crystal  space group  case  measured  functional  remark  result
tetragonal Ca6Al2N  I4/mmm, #139  -  -  r2SCAN  -  mean Bader charge (Ca) 1.24 e; mean Bader charge (Al) -2.45 e; mean Bader charge (N) -2.05 e
Gd0.5Bi1.5Sn2O7  Fd-3m, #227  random substitutional alloy  -  r2SCAN  The cell didn't keep the structure that is given, since the atoms of one kind of site moved 0.29 Å together, so its values are those of a distorted form  mean lengths of the given structures bonds (Gd–O) 2.49 Å; mean lengths of the given structures bonds (Bi–O) 2.57 Å
Cu10Te4S13  Cm  Te vacancy, site 2a at 0.7 0 0.47  -  r2SCAN with HSE06 band edges  further charges may be stable  unpaired electrons (charge +1) 1; unpaired electrons (charge 0) 0.00
Na3OsO4(OH)2  P21/m  -  -  r2SCAN  -  Neel temperature 9.7 K; mean field temperature 17 K; Curie Weiss temperature -4.5 K; magnon bandwidth 12 meV; fastest magnon speed 5.0 km/s; slowest magnon speed 0.70 km/s
Lu4As2SbBi  P2/m  -  -  PET-OMat-S (machine-learned potential)  -  volume 26.1 Å³ per atom
triclinic C14H18F4I2N2S2  P-1, #2  -  -  HSE06  -  calculated least direct gap 4.31 eV; calculated band gap with spin-orbit coupling 4.24 eV; calculated least direct gap with spin-orbit coupling 4.32 eV
monoclinic Ca3Co2Si4O14  C2/c, #15  -  -  HSE06  -  sizes of the largest moments within atomic spheres (Co) 3.02 μB; sizes of the largest moments within atomic spheres (O) 0.17 μB
monoclinic RuAs4  P2_1/c, #14  -  -  r2SCAN  -  energy above hull 61 meV/atom; cohesive energy 3.76 eV/atom; density 7.05 g/cm³
triclinic BaCu3V2O8(OH)2  P-1, #2  -  BaCu3V2O8(OH)2 (C2/m): volume 11.64 Å³/atom (diffraction)  r2SCAN+U  -  volume 11.7 Å³ per atom
HfTiInC  P-6m2  -  -  r2SCAN  -  reflectance (450 nm) 46 %; reflectance (550 nm) 50 %; reflectance (633 nm) 49 %; reflectance (650 nm) 49 %
cubic Cs2NaCmBr6  Fm-3m, #225  -  -  HSE06  -  calculated least direct gap 5.42 eV; calculated band gap with spin-orbit coupling 5.11 eV
P4/nmm LaOBr(001) on I4/mmm Ca4As2O(001)  -  -  -  r2SCAN+rVV10 with HSE06 band edges  -  valence offset (film less substrate) -3.82 eV; conduction offset (film less substrate) -0.658 eV
monoclinic Ba2Bi3Sb2  C2/m, #12  -  -  r2SCAN+rVV10  -  field gradient Vzz (Ba) -4.72 ×10²¹ V/m²; field gradient's asymmetry (Ba) 0.51; quadrupole coupling size (Ba) 26.9 MHz; highest NQR line (Ba) 14.0 MHz; field gradient Vzz (Sb) -25.1 ×10²¹ V/m²; field gradient's asymmetry (Sb) 0.87
monoclinic CsTlSiS3  C2/m, #12  -  -  r2SCAN+rVV10, without spin-orbit coupling, over all directions  -  electron effective mass 1.18 electron masses
Mo16Ni31Ru  Fmm2  -  -  r2SCAN  -  magnetic moment 0.00 μB per atom
cubic Mg3CdS4  P-43m, #215  S-site P (P_{S})  -  r2SCAN, against HSE06's band edges  -  defect's donor level, below the conduction-band bottom 2.79 eV; defect's deepest level, from the nearer band edge 1.73 eV; defect's acceptor level, above the valence-band top 1.73 eV; defect's classical barrier to capture 0.98 eV; peak energy of the acceptor's emission 1.48 eV
orthorhombic Ni2Rh  Immm, #71  -  -  r2SCAN  -  elastic constant (C11) 395 GPa; elastic constant (C12) 179 GPa; elastic constant (C13) 111 GPa; elastic constant (C22) 310 GPa; elastic constant (C23) 185 GPa; elastic constant (C33) 405 GPa
orthorhombic Sr2VMoO6  Cmmm, #65  -  -  r2SCAN+U  -  field gradient Vzz (Sr) -1.40 ×10²¹ V/m²; field gradient's asymmetry (Sr) 0.67; quadrupole coupling size (Sr) 10.4 MHz; highest NQR line (Sr) 1.66 MHz
Cs2HgSe2  Pbam  electrons  -  r2SCAN + SOC  -  Seebeck coefficient at 900 K (doping 1e+18 per cm³) -616 μV/K; Seebeck coefficient at 900 K (doping 1e+19 per cm³) -420 μV/K; Seebeck coefficient at 900 K (doping 1e+20 per cm³) -238 μV/K; Seebeck coefficient at 900 K (doping 1e+21 per cm³) -110 μV/K
amorphous In0.47Sn0.31Si0.22O1.76  -  -  -  r2SCAN+rVV10  a learned potential made the glass  electronic dielectric constant 3.83; static dielectric constant 15.0
monoclinic In4GaSb2As3  Cm, #8  -  -  MACE-MPA-0 (machine-learned potential)  -  formation energy -0.20 eV per atom
rhombohedral YRh3  R-3m, #166  (10-10)-oriented surface  -  r2SCAN  -  surface energy 2.00 J/m²
LiNbO3-type ZnTiO3  R3c  +1.2% uniaxial strain along [0001]  unstrained ZnTiO3 (R-3): band gap 3.1 eV  PBEsol  -  calculated smallest direct gap 2.917 eV
monoclinic InSb3S6  P2_1/m, #11  -  -  r2SCAN+rVV10  -  elastic constant (C11) 22.7 GPa; elastic constant (C12) 8.0 GPa; elastic constant (C13) 3.5 GPa; elastic constant (C22) 87.1 GPa; elastic constant (C23) 14.3 GPa; elastic constant (C33) 25.9 GPa
YCu2O4  I41/a  (211) surface, ending in Cu over O, from the bulk band edges  -  r2SCAN  -  surface electron affinity 4.80 eV
orthorhombic Zn2NI  Pnma, #62  (021)-oriented surface  -  r2SCAN+rVV10  -  surface energy 0.75 J/m²
tetragonal Al2GeTe  I-42d, #122  -  -  r2SCAN  -  bulk modulus 56 GPa
orthorhombic Pb3O4  Pbam, #55  -  -  HSE06 + SOC  -  undoped Seebeck coefficient (a, 900 K) 241 μV/K; undoped Seebeck coefficient (b, 900 K) -232 μV/K
rhombohedral CaRu3O12  R3c, #161  -  -  HSE06  -  calculated band gap 0.00 eV
tetragonal La4RhAg3  P4/mmm, #123  -  -  r2SCAN  -  permittivity at 633 nm (ε1) 1.8; permittivity at 633 nm (ε2) 13
Fd-3m Si(110) on C2/c SnNb2O6(100)  -  -  -  r2SCAN+rVV10 with HSE06 band edges  -  valence offset (film less substrate) 0.268 eV; conduction offset (film less substrate) -1.10 eV
orthorhombic Ag2S3  Fdd2, #43  (100)-oriented surface, 15.0 Å thick film  -  mBEEF  -  surface electron affinity 4.40 eV